DFT results

- Mg₄Sc (space group I4/m): r2SCAN meta-GGA D(E_F) 0.65 per eV per atom
- Al₃Ge₂Sc₃Zn (space group P6̄2m): r2SCAN meta-GGA incompressibility 96 GPa
- P₂S₆Zn₂ (space group C2/m), point defect Cl_S, 8j site at (0.25, 0.33, 0.25), most favorable growth conditions for the defect: r²SCAN+rVV10 with HSE06 band edges formation energy at the VBM for charge state +1 -0.41 eV, formation energy at the VBM for charge state 0 1.46 eV, formation energy at the VBM for charge state -1 2.92 eV
- AuKO (space group I4/mmm), at a temperature of 300 K: r2SCAN meta-GGA third-order force as a percentage of the second-order force for classical thermal displacements 22, percent 4-phonon contribution to τ⁻¹ of heat-carrying phonons 9, percent of lattice heat conduction due to interband phonon tunneling 6
- WPtCu (space group I4mm): r2SCAN meta-GGA E_form 0.09 eV atom⁻¹
- ZrTiCu (space group P4/nmm): r2SCAN meta-GGA first-neighbor distance r(Ti–Cu) 2.63 angstrom, first-neighbor distance r(Zr–Cu) 2.91 angstrom
- GeSbF5 (space group P1): HSE06 hybrid DFT theoretical minimum direct band gap 5.62 eV, theoretical band gap with SOC 5.49 eV, theoretical E_g^dir (with SOC) 5.54 eV
- B₄ScTi (space group P6/mmm), (1+1) SL: RPA@r²SCAN E_form -0.96 eV atom⁻¹
- ZrNI/WSe₂ heterobilayer: r²SCAN+rVV10 with HSE06 band edges CBO (top layer − the bottom layer) -0.706 eV
- BrCsF₈H₂ (space group C2/m): HSE06 hybrid DFT theoretical energy band gap 4.96 eV
- Ba₅Sr (space group Cm): r2SCAN meta-GGA net magnetization 0.004 T
- defect chalcopyrite CdGa₂Te₄: DD-RSH-CAM with spin-orbit coupling theoretical energy by which the lowest direct gap exceeds the band gap with the DD-RSH-CAM functional 0.00 eV
- ClCs₂I₅Sn (space group I4mm): r²SCAN+rVV10 first-neighbor distance r(Sn–Cl) 2.48 angstrom, first-neighbor distance r(Sn–I) 2.87 angstrom, first-neighbor distance r(Cs–I) 4.03 angstrom
- Ra2CrTaO6 (space group Fm-3m): r²SCAN with spin–orbit coupling orbital magnetic moment of chromium with spins along c -0.035 μB, μ_orb of Cr (spins ∥ a) -0.035 μB
- BiGaO₆Te (space group P312), point defect Cr_Ga: r²SCAN with HSE06 band edges (remark: further charges may be stable) luminescence band width at room temperature for capture of an electron by the defect with charge +1 0.65 eV
- C4H8N2O2Se (space group P-1), +0.5% biaxial strain in the (010) plane: HSE06+D3 theoretical energy band gap 3.40 eV
- TiOCl (space group Pmmn): r²SCAN+U+rVV10 and HSE06 static dielectric constant ε_0 10.8
- Co₄Ge₆Mn (space group I4̄2m): r2SCAN meta-GGA (remark: doubtful: it includes the strain energy of another functional's geometry) E_form -0.10 eV atom⁻¹
- Al₂RuTi (space group F4̄3m): vdW-DF3-opt1 harmonic mean of the directional hole effective masses 0.591 m_e
- F₄H₆N₂Si (space group P2₁/c): r²SCAN+rVV10 B/G ratio 2.34, v_l 3.72 km/s, speed of sound (transverse waves) 1.94 km/s, average speed of sound 2.17 km/s, Debye temperature θ_D 316 K, lower limit of lattice thermal conductivity 1.0 W m-1 K-1
- InTe(0001) slab (space group P6₃/mmc), top layer Te, then In: r²SCAN+rVV10 cleavage energy E_cl 15.0 meV/Å², tensile surface stress τ averaged over in-plane directions 0.0 N/m
- Pm-3m ScAl3(110) on P21/m TiS3(001): r²SCAN+rVV10 (remark: this method failed a lab check: work of separation) interface separation energy 1.79 J/m2
- orthorhombic Bi₂O₉SrTa₂ (space group Cmc2₁): HSE06 hybrid DFT volume per atom 14.0 Å^3/atom; vs experimental value: volume = 13.64 Å³/atom (diffraction)
- CrO₅Sr₂ (space group C2/m): HSE06 hybrid DFT theoretical energy band gap 2.13 eV